When scheelite-type ScVO4 in I41/a (+1.5% biaxial strain in the (001) plane, other dimensions held) is calculated with evGW0@r2SCAN, the calculated minimum direct energy gap is 4.540 eV. As measured, unstrained ScVO4 (I41/amd) has an optical gap of 3.49 eV (77 K, lowest band of the luminescence excitation spectrum). We ran HSE06 on monoclinic Al1 B3 N4 in Cm (-0.8% uniaxial deformation along [100]) and found that its calculated minimum direct energy gap is 4.444 eV. When rhombohedral NaAgF6 (sodium silver fluoride) in R-3 is calculated with GW (G0W0 from HSE06), the calculated minimum direct energy gap is 6.083 eV. When Li3MoO3H3 in R3 is calculated with HSE06, the calculated minimum direct energy gap is 4.285 eV. We ran DD-r2SCANH on PbZnTe2 in R3m (-2% biaxial strain in the (0001) plane) and found that its calculated minimum direct energy gap is 1.592 eV. We ran r2SCAN-L on orthorhombic Mg2HfO4 (magnesium hafnium oxide) in Pbam and found that its calculated minimum direct energy gap is 4.570 eV. When 1:2 ordered perovskite barium magnesium tantalate (at p = 9 GPa) is calculated with AM05, the calculated minimum direct energy gap is 3.461 eV. When Cs2PbF2Br4 in I4/mmm is calculated with HSE06, the calculated minimum direct energy gap is 2.304 eV. We ran HSE06 on monoclinic O8 Pb1 Si1 Sn2 in C2/m and found that its calculated minimum direct energy gap is 2.017 eV. When tetragonal Ba2 F1 O3 Tl1 in P4/nmm is calculated with HSE06, the calculated minimum direct energy gap is 2.759 eV. We ran DD-r2SCANH on triclinic Cd2 O3 Te2 Zn3 in P1 and found that its calculated minimum direct energy gap is 1.357 eV. We ran HSE06 on monoclinic C4 Cs2 K1 Pt2 Rb1 in Cm (under biaxial strain of -3% in the (010) plane, other dimensions fixed) and found that its calculated minimum direct energy gap is 1.681 eV, its energy relative to the unstrained structure is 29.09 meV per atom and its direction-averaged in-plane stress σip (positive for tension) is -6.040 GPa. We ran r²SCAN on AgInGeSe4 in I-4 and found that its calculated minimum direct energy gap is 1.334 eV. When rhombohedral Mg3 S5 Se2 Zn4 in R3m is calculated with HSE06, the calculated minimum direct energy gap is 3.004 eV. We ran GGA-PBEsol on tetragonal CsMgAs (cesium magnesium arsenide) in P4/nmm and found that its calculated minimum direct energy gap is 1.216 eV. When MgS2 in Pa-3 (-1% biaxial strain in the (001) plane) is calculated with evGW@r2SCAN, the calculated minimum direct energy gap is 4.777 eV. We ran revM06 on rhombohedral Ce1 F1 N1 in R-3m and found that its calculated minimum direct energy gap is 4.410 eV. When orthorhombic Li2ScInS4 (lithium scandium indium sulfide) in P222_1 is calculated with HSE06, the calculated minimum direct energy gap is 3.838 eV. When triclinic C4H12I4N2 in P-1 (at p = 1.5 GPa) is calculated with r²SCAN, the calculated minimum direct energy gap is 1.997 eV. We ran r2SCANh on orthorhombic Cd6 S1 Te5 in C222 and found that its calculated minimum direct energy gap is 1.569 eV. We ran r2SCAN+D3(BJ) on rhombohedral Pt3PdS8 (platinum palladium sulfide) in R-3m and found that its calculated minimum direct energy gap is 0.673 eV. When hexagonal Ba1 O1 Te1 Zn1 in P6_3mc is calculated with GW (G0W0 from HSE06), the calculated minimum direct energy gap is 3.579 eV. When InGa4P4Sb in R3m (+2.25% shear strain between [11-20] and [1-100]) is calculated with r²SCAN (remark: doubtful: the gap is so narrow that the bands may be crossed or inverted), the calculated minimum direct energy gap is 0.091 eV. We ran HSE06 on tetragonal aluminium niobate (AlNbO4) in I4_1md ([001]–[100] shear strain: +0.75%) and found that its calculated minimum direct energy gap is 3.759 eV, its energy relative to the unstrained structure is 0.223 meV per atom and its stress in shear is 0.924 GPa.